First-principles data

formula & space group & system & method & remark & result & observed \\
\hline
monoclinic Cs$_{2}$Pt(CO$_{3}$)$_{2}$ & C2/m & - & r2SCAN shifted to the HSE06 gap & - & absorption threshold for vertical transitions at α = 1 μm⁻¹ 4.69 eV; calculated absorption threshold measured from the band-gap energy 1.51 eV; absorption threshold for vertical transitions at α = 10 μm⁻¹ 6.01 eV; optical absorption coefficient for vertical transitions at a wavelength of 589 nm 0.00 per μm; theoretical maximum power conversion efficiency of a 0.5 μm thick solar cell from direct absorption 0.1 % & - \\
monoclinic K$_{2}$C$_{2}$O$_{4}$·H$_{2}$O & C2/c & - & r²SCAN & without LO-TO splitting & highest phonon wavenumber at q = 0 (without LO–TO splitting) 3375 1/cm & - \\
Mg4TaPt5 & P4/mmm & - & r²SCAN & - & average net Bader charge per Mg atom 1.62 e; average net Bader charge per Ta atom 1.34 e; average net Bader charge per Pt atom -1.56 e & - \\
monoclinic Y$_{2}$CrCoSi$_{2}$C & Cm & - & r²SCAN & - & Co quadrupolar coupling magnitude 20.8 MHz; maximum cobalt nuclear quadrupole resonance (NQR) frequency 4.37 MHz; electric field gradient V$_{zz}$ at C -2.89 ×10²¹ V/m²; asymmetry parameter of the electric field gradient at C 0.41 & - \\
orthorhombic Pd$_{2}$B (010) deposited on rhombohedral La$_{4}$Ti$_{3}$O$_{12}$ (01$\bar{1}$2) & - & - & r2SCAN+rVV10 & this method failed a lab check: work of separation & ideal work of separation 1.28 J m-2 & - \\
orthorhombic LiNb$_{6}$Cl$_{19}$ & Pmma & Se-on-Cl substitution, 4j, frac. coords. 0.15 0.5 0.93 & r2SCAN+rVV10 with HSE06 band edges & - & photoluminescence linewidth at room temperature for recombination of a valence-band hole with the defect in charge state -1 0.29 eV & - \\
tetragonal Ti$_{3}$MoC$_{2}$N$_{2}$ & P4mm & - & PBEsol & - & min. optical phonon freq. at Γ (imag. as negative) 157.4 1/cm & - \\
In0.8125Ga0.1875As0.375Sb0.625/Al0.3125Ga0.6875As0.1875Sb0.8125 on InAs(001) & - & - & HSE06 + spin-orbit coupling & a layer has next to no gap & conduction band offset (second layer relative to the first layer) 0.651 eV; valence band offset (first layer relative to the second layer) 0.168 eV; calculated E$_{g}$(first layer) 0.033 eV; calculated E$_{g}$(second layer) 0.852 eV & - \\
cubic NbIr$_{3}$ & Pm$\bar{3}$m & Sb-on-Ir substitution, site fraction 1/24 & PBEsol & - & average DOS within approximately ±0.4 eV of the Fermi level 0.414 states/eV per atom & - \\
triclinic CaMoO$_{3}$ & P$\bar{1}$ & - & r2SCAN+U shifted to the HSE06 gap & - & long-wavelength refractive index 2.55; electronic contribution to the dielectric constant 6.52; Δn(λ → ∞) 0.539; birefringence at 589 nm 0.537; absorption threshold for vertical transitions at α = 1 μm⁻¹ 1.53 eV; calculated absorption threshold measured from the band-gap energy 0.14 eV & - \\
tetragonal La$_{2}$Pd$_{3}$Zn$_{4}$Sn & P$\bar{4}$m2 & - & r²SCAN & - & partial DOS of La 5d states at E$_{F}$ per eV and La atom 1.06; partial DOS of La 4f states at E$_{F}$ per eV and La atom 0.11; partial DOS of Pd 4d states at E$_{F}$ per eV and Pd atom 0.17; partial DOS of Zn 3d states at E$_{F}$ per eV and Zn atom 0.009; partial DOS of Sn 5s states at E$_{F}$ per eV and Sn atom 0.046; partial DOS of Sn 5p states at E$_{F}$ per eV and Sn atom 0.47 & - \\
orthorhombic RbCu$_{2}$VS$_{4}$ & Ama2 & Si-on-vanadium substitution & r2SCAN with HSE06 band edges & further charges may be stable & zero-phonon line (ZPL) for electron capture at q = 0 1.35 eV; structural relaxation energy after a defect of charge 0 captures an electron 0.13 eV; E$_{em}$ (radiative e⁻ capture, initial charge 0) 1.22 eV; spectral width of the emission at room temperature (e⁻ capture, initial q = 0) 0.19 eV & - \\
triclinic Cu$_{3}$GaO$_{3}$ & P$\bar{1}$ & - & r²SCAN & - & density 6.43 g cm⁻³; energy relative to the most stable decomposition products 66 meV per atom; cohesive energy E$_{c}$ 4.31 eV per atom; density of states at the Fermi level 0.01 per eV per atom & - \\
rhombohedral TlMo$_{6}$Se$_{8}$ & R$\bar{3}$ & - & r²SCAN & - & reflectance (λ = 450 nm) 39 %; reflectance (λ = 550 nm) 43 %; reflectance (λ = 633 nm) 37 %; reflectance (λ = 650 nm) 37 % & - \\
zinc-blende CdS & F-43m & - & PET-OMAD-S (machine-learned potential) & - & average lattice thermal conductivity at room temperature 16.36 W m-1 K-1; average κ$_{L}$ at room temperature (isotopically pure) 17.25 W m-1 K-1 & CdS (P63mc): thermal conductivity 20 W/(m K) (283 K, handbook value) \\
MnFePd4 & Cmmm & - & r²SCAN & - & stiffness matrix element C$_{11}$ 214 GPa; stiffness matrix element C$_{12}$ 144 GPa; stiffness matrix element C$_{13}$ 118 GPa; stiffness matrix element C$_{22}$ 210 GPa; stiffness matrix element C$_{23}$ 149 GPa; stiffness matrix element C$_{33}$ 217 GPa & - \\